{"formula": "gallium vanadate (GaVO₄)", "sg": "Cmcm", "case": "spin polarisation off", "xc": "r2SCAN meta-GGA", "shear modulus [GPa]": 63.6, "Young's modulus [GPa]": 160}
{"formula": "AlAs₀.₃₁₂₅P₀.₆₈₇₅/In₀.₁₈₇₅Ga₀.₈₁₂₅P heterojunction, (001) orientation, at the in-plane lattice constant of In₀.₁₈₇₅Ga₀.₈₁₂₅P", "xc": "HSE06 with spin–orbit coupling", "barrier height for electrons going from AlAs₀.₃₁₂₅P₀.₆₈₇₅ to In₀.₁₈₇₅Ga₀.₈₁₂₅P [eV]": 0.504, "barrier height for holes going from AlAs₀.₃₁₂₅P₀.₆₈₇₅ to In₀.₁₈₇₅Ga₀.₈₁₂₅P [eV]": -0.392, "computed Eg(AlAs₀.₃₁₂₅P₀.₆₈₇₅) [eV]": 2.089, "computed Eg(In₀.₁₈₇₅Ga₀.₈₁₂₅P) [eV]": 2.201}
{"formula": "HfIr₂Zr₃", "sg": "Pmc2₁", "xc": "r2SCAN meta-GGA", "number of electrons in occupied 5d states per Hf atom": 2.9, "EF-referenced center of mass of the occupied Hf 5d partial DOS [eV]": -2.35, "number of electrons in occupied 4d states per Zr atom": 3.0, "EF-referenced center of mass of the occupied Zr 4d partial DOS [eV]": -2.37, "number of electrons in occupied 5d states per Ir atom": 7.9, "EF-referenced center of mass of the occupied Ir 5d partial DOS [eV]": -3.36}
{"formula": "Na₄ScTe₈Y₃", "sg": "R3̄m", "xc": "r2SCAN+rVV10", "number of electrons in occupied 4d states per Y atom": 1.8, "number of electrons in occupied 3d states per Sc atom": 1.6, "barycentre of the filled part of the Sc 3d band referenced to the valence band edge Ev [eV]": -2.00, "number of electrons in occupied 5s states per Te atom": 1.7, "barycentre of the filled part of the Te 5s band referenced to the valence band edge Ev [eV]": -10.37, "number of electrons in occupied 5p states per Te atom": 4.8}
{"formula": "AgCaCl₄Rb", "sg": "P2₁/m", "xc": "r2SCAN+rVV10", "minimum silver–chlorine bond distance d_min [Å]": 2.50, "minimum calcium–chlorine bond distance d_min [Å]": 2.69, "minimum rubidium–chlorine bond distance d_min [Å]": 3.12}
{"formula": "wolframite nickel(II) tungstate", "case": "at the r2SCAN+U geometry", "xc": "HSE06 hybrid DFT", "computed smallest direct band-gap energy Eg,dir [eV]": 4.11, "expt.": "NiWO4 (P2/c): smallest direct gap 3.0 eV (nanostructure, UV-Vis-NIR absorbance)"}
{"formula": "CsBa2IO6", "sg": "R-3", "xc": "HSE06 hybrid DFT", "computed bandgap energy [eV]": 4.5}
{"formula": "AsBaO₆V", "sg": "P2₁/c", "case": "at T = 600 K", "xc": "r2SCAN meta-GGA", "single-grain lattice thermal conductivity κl (a axis, 100 nm grain) [W/m-K]": 0.72, "lattice thermal conductivity κL of an individual 100 nm crystallite along the b axis [W/m-K]": 1.1, "c-axis κph within one 100 nm crystallite [W/m-K]": 1.2}
{"formula": "Rh(001) on CuAlO2(01−12) (delafossite structure)", "xc": "r2SCAN+rVV10", "remark": "this method failed a lab check: a work of adhesion's change between two substrates", "ideal work of separation [J/m^2]": 1.66, "adhesion work (no more than twice the surface energy of the metal) [J/m^2]": 1.66, "contact angle (CA) [deg]": 117}
{"formula": "Cr₂InY₂", "sg": "Cmmm", "xc": "PET-OMat-S (machine-learned potential)", "remark": "doubtful: it relaxed to a cell whose proportions differ from the given one's by over 8%", "ΘD (elastic) [K]": 247.2}
{"formula": "AlGeTi", "sg": "Cmcm", "xc": "isotropic Eliashberg theory in r2SCAN", "Tc from the isotropic Eliashberg equations using r2SCAN with any SOC correction applied [K]": 0.0}
{"formula": "monolayer PdS2 on RuO2(110)", "xc": "r2SCAN+rVV10", "unrelaxed W_sep [J/m^2]": 0.537, "monolayer–substrate separation [Å]": 2.014, "work function Φ of the contact [eV]": 5.474, "vacuum level with the sheet relative to that without it [eV]": -0.250}
{"formula": "palladium(II) selenide (PdSe)", "sg": "P4₂/mmc", "xc": "r2SCAN meta-GGA", "K0 [GPa]": 90}
{"formula": "tetragonal NiO₄Pr₂", "sg": "I4/mmm", "xc": "r2SCAN+U shifted to the HSE06 gap", "long-wavelength refractive index": 2.15, "electronic dielectric constant": 4.64, "real part of the complex refractive index at 589 nm": 2.21, "birefringence in the long-wavelength limit": 0.094, "Δn at 589 nm": 0.098, "direct absorption onset at α = 1 μm⁻¹ [eV]": 4.22}
{"formula": "CaCd₂Sb₂", "sg": "P3̄m1", "xc": "r2SCAN with spin–orbit coupling", "remark": "The undoped crystal's own electrons and holes change the coefficient by 10 μV/K or more up to 10¹⁸ per cm³ at 600 K and up to 10¹⁹ at 900 K, and the second set's often at heavier doping and lower temperature too. Those values, of which some even have their sign reversed, hang on the gap, and on giving electrons and holes the same relaxation time. r2SCAN usually makes a gap too narrow. HSE06 gives these bands a gap of 0.56 eV", "ni at room temperature [cm⁻³]": 3.6e+15, "ni at 600 K [cm⁻³]": 5.4e+17, "ni at 900 K [cm⁻³]": 4.3e+18}
{"formula": "AgAlGe2O6", "sg": "C2/c", "case": "Sr on Ag's site", "xc": "HSE06 hybrid DFT", "remark": "further charges may be stable", "trap level Et − Ev (1+/1-) [eV]": 3.11, "trap depth Ec − Et (1+/1-) [eV]": 0.13}
{"formula": "gadolinium aluminate perovskite", "xc": "r2SCAN meta-GGA", "root-mean-square displacement of gadolinium atoms along a at 298 K [Å]": 0.065, "RMS atomic displacement (Gd, b axis, 298 K) [Å]": 0.061, "u_rms of Gd along c at 298 K [Å]": 0.062, "root-mean-square displacement of aluminum atoms along a at 298 K [Å]": 0.057, "RMS atomic displacement (Al, b axis, 298 K) [Å]": 0.055, "u_rms of Al along c at 298 K [Å]": 0.056}
{"formula": "EuNa₃O₈P₂", "sg": "C2/m", "xc": "r2SCAN meta-GGA", "computed smallest direct band-gap energy Eg,dir [eV]": 0.62}
{"formula": "Be₂C₅Ti₄", "sg": "P3̄m1", "xc": "r2SCAN meta-GGA", "net magnetic moment μ [μ_B/atom]": 0.0}
{"formula": "F₄FeSn", "sg": "C2/c", "xc": "r2SCAN+U", "density of states effective mass for electrons [mₑ]": 1.7, "effective DOS Nc (T = 300 K) [cm⁻³]": 5.4e+19, "energy of the next same-spin conduction band above the lowest conduction band [eV]": 0.00, "hole effective mass mh* [mₑ]": 7.6, "mh* (DOS) [mₑ]": 6.0, "effective density of states in the valence band at room temperature [cm⁻³]": 3.7e+20}
{"formula": "Ca₂ClO₄V", "sg": "Pbcm", "xc": "r2SCAN meta-GGA", "second-order elastic constant C11 [GPa]": 105, "second-order elastic constant C12 [GPa]": 39.3, "second-order elastic constant C13 [GPa]": 20.1, "second-order elastic constant C22 [GPa]": 153, "second-order elastic constant C23 [GPa]": 44.1, "second-order elastic constant C33 [GPa]": 129}
{"formula": "Heusler Cu₂InLu", "sg": "Fm3̄m", "xc": "r2SCAN meta-GGA", "number of electrons in occupied 5d states per Lu atom": 2.6, "EF-referenced center of mass of the occupied Lu 5d partial DOS [eV]": -2.58, "number of electrons in occupied 4f states per Lu atom": 14, "EF-referenced center of mass of the occupied Lu 4f partial DOS [eV]": -4.82, "number of electrons in occupied 3d states per Cu atom": 9.7, "EF-referenced center of mass of the occupied Cu 3d partial DOS [eV]": -3.22}
{"formula": "Cu6SnWS8", "sg": "F-43m", "case": "W vacancy, in the growth that favours it most", "xc": "r2SCAN with HSE06 band edges", "formation energy at the VBM for charge state -3 [eV]": 6.66}
{"formula": "rutile stannic oxide", "sg": "P4₂/mnm", "case": "Sb_Sn-Nb_Sn associate", "xc": "r2SCAN meta-GGA", "complex binding energy (isolated defects minus complex) for (Nb_Sn-Sb_Sn)•• from Nb_Sn• + Sb_Sn• [eV]": -0.30}